Simulation summary

Al2 Nb1 O8 Ta1 (space group Pnc2), at 12 GPa / r2SCAN meta-GGA / average volume per atom: 10 Å³/atom
Fr1 Te2 U1 (space group P6$_3$/mmc) / r2SCAN+rVV10 / average volume per atom: 42 Å³/atom
Au2 Cu1 In2 (space group C2/m) / PET-OMat-S (machine-learned potential) (remark: doubtful: it relaxed to a cell whose proportions differ from the given one's by over 8%) / average volume per atom: 19 Å³/atom
Hf5CuSb3 (space group P63/mcm) / r2SCAN meta-GGA / average volume per atom: 20 Å³/atom
Li1 Nd2 Rb1 S4 (space group Cmcm) / r2SCAN+rVV10 / average volume per atom: 26 Å³/atom
ScZrTi (space group Cmcm) / r2SCAN meta-GGA / average volume per atom: 22 Å³/atom
C6 Co1 Er1 N6 (space group P6$_3$/mmc) / r2SCAN meta-GGA / average volume per atom: 22 Å³/atom
Sc5SnSe4 (space group I4/m) / GGA-PBEsol / average volume per atom: 21 Å³/atom
stannite copper cadmium tin selenide (space group I$\bar{4}$2m) / r2SCAN meta-GGA / average volume per atom: 25 Å³/atom; vs expt.: volume = 24.26 Å³/atom (diffraction)
Ca1 O5 Pb4 (space group I4/m) / r2SCAN meta-GGA / average volume per atom: 19 Å³/atom
Au3Cd (space group I4/mmm) / r2SCAN meta-GGA / average volume per atom: 18 Å³/atom; vs expt.: Au3Cd (P4/mmm): volume = 17.46 Å³/atom (diffraction)
Pt1 Pu1 (space group R$\bar{3}$m) / GGA-PBEsol (remark: not the ground state) / average volume per atom: 18 Å³/atom